Computed values

crystal & space group & system & measured & functional & remark & result \\
\hline
TiPtSi & F-43m & - & - & DD-RSH-CAM & - & theoretical E_g^dir 2.490 eV \\
monoclinic CsTeSe3 & P2_1/c & - & - & r2SCAN+rVV10 shifted to the HSE06 gap & - & static index of refraction (electronic only) 2.96; ε_inf 8.75; n at 589 nm 3.71; long-wavelength Δn 0.634; birefringence at 589 nm 1.074; photon energy hν at the 1 per micron onset of direct absorption 1.71 eV \\
triclinic KGaSnSeS3 & P1 & - & - & PBEsol & without LO-TO splitting & highest Γ-point phonon frequency 356 1/cm \\
hexagonal BiTa7O19 & P-6c2 & - & - & r2SCAN & signs depend on the cell's orientation & ionic contribution to the Pockels coefficient r22 -0.65 pm/V \\
monoclinic La6Bi2AsTe3 & C2/m & - & - & r2SCAN+rVV10 & - & incompressibility 59 GPa \\
trigonal PdRh2Te6 & P-31m & - & - & r2SCAN+rVV10 & - & 4d orbital population per Pd atom (occupied states) 9.2; occupied Pd 4d band center relative to the Fermi level -3.65 eV; 4d orbital population per Rh atom (occupied states) 8.3; occupied Rh 4d band center relative to the Fermi level -2.67 eV; 5s orbital population per Te atom (occupied states) 1.8; occupied Te 5s band center relative to the Fermi level -11.53 eV \\
monoclinic Pd5B & Cm & - & - & r2SCAN & - & average Bader volume per Pd atom 15.2 Å3; average Bader volume per B atom 6.3 Å3 \\
amorphous Ge29Se8Si21Te42 & - & - & - & r2SCAN+rVV10 & a learned potential made the glass & constant-volume specific heat (harmonic approximation, 500 K) 0.279 J/g·K; constant-volume specific heat (harmonic approximation, 600 K) 0.282 J/g·K \\
amorphous Ga0.4O0.6 & - & iron atom occupying a gallium site & - & HSE06 & this method missed its lab check; a learned potential made the glass; often inside a band & SD of vertical charge transition level from E_VBM across defect sites (q: 0 → +1) 0.15 eV; SD of vertical charge transition level from E_VBM across defect sites (q: 0 → -1) 0.17 eV \\
Co2Ni5Pd & P4/mmm & - & - & phonons alone in PBEsol, with the spins held in order, at 300 K & - & intrinsic (phonon-limited) resistivity ρ at 300 K 2.31 μΩ·cm; phonon-limited electron mean free path at 300 K 63.4 nm \\
orthorhombic Li2AgSnF8 & Cmmm & - & - & r2SCAN & - & hull distance 53 meV per atom; atomization energy per atom 3.88 eV per atom; ρ 4.44 g cm⁻³; ΔE_f with SOC -2.520 eV per atom \\
trigonal ordered In0.5Al0.5F3 & P-31c & - & - & r2SCAN & - & average volume per atom 12.0 Å³/atom \\
tetragonal LaCoGe & P4/nmm & - & volume = 20.60 Å³/atom (diffraction) & r2SCAN & - & average volume per atom 21.1 Å³/atom \\
m-HfO2 & - & tin atom occupying a hafnium lattice site paired with a tungsten atom occupying a hafnium lattice site & - & r2SCAN & - & complex binding energy (> 0 is attractive) for (Sn_{Hf}–W_{Hf})[2+] formed from Sn_{Hf}[0] + W_{Hf}[2+] 0.22 eV; complex binding energy (> 0 is attractive) for (Sn_{Hf}–W_{Hf})[+] formed from Sn_{Hf}[0] + W_{Hf}[+] 0.11 eV; complex binding energy (> 0 is attractive) for (Sn_{Hf}–W_{Hf})[0] formed from Sn_{Hf}[0] + W_{Hf}[0] 0.06 eV; complex binding energy (> 0 is attractive) for (Sn_{Hf}–W_{Hf})[2−] formed from Sn_{Hf}[2−] + W_{Hf}[0] 0.16 eV; complex binding energy (> 0 is attractive) for (Sn_{Hf}–W_{Hf})[3−] formed from Sn_{Hf}[2−] + W_{Hf}[−] -0.31 eV \\
tetragonal MnNi2Al3 & P4/mmm & - & - & MACE-MPA-0 (machine-learned potential) & - & E_form -0.53 eV per atom \\
cubic CaTiS3 & Pm-3m & - & - & LDA & - & theoretical band gap E_g 0.00 eV \\
tetragonal TiPd4Zn2In & P4/mmm & - & - & r2SCAN & - & volume-normalized absorption cross section of a small nanosphere in water (400–700 nm) 15 μm²/μm³; volume-normalized absorption cross section of a small nanosphere in water (700–1350 nm) 6.7 μm²/μm³ \\
monoclinic Na3Er2TmTe6 & C2/m & - & - & HSE06 & 4f levels left out & theoretical band gap E_g 1.82 eV \\
orthorhombic La3Y2Au3 & Immm & - & - & r2SCAN & - & average volume per atom 28.3 Å³/atom \\
tetragonal Ti3Pd5 & P4/mmm & - & - & r2SCAN & - & E_form -0.63 eV per atom \\
Sc8CTe4Se3 & R-3m & - & - & r2SCAN & - & dip position in the reflection spectrum 520 nm; reflectance at the dip minimum 24 % \\
orthorhombic CsNa2FeO3 & Cmcm & - & - & r2SCAN+U & - & G-modulus 32 GPa; elastic modulus 80 GPa \\
hexagonal WSe2(0001)/palmierite-type Ba3P2O8(0001) junction & - & - & - & r2SCAN+rVV10 & - & work of interfacial separation 0.329 J/m²; shortest distance across the interface 3.61 Å; interface dipole 0.431 eV \\
SrHf2Pt2 & I4/mmm & - & - & r2SCAN & - & hyperbolic spectral bandwidth Δ(ħω) 0.00 eV; average interband dielectric loss factor ε″ over the 800–2500 nm band 28 \\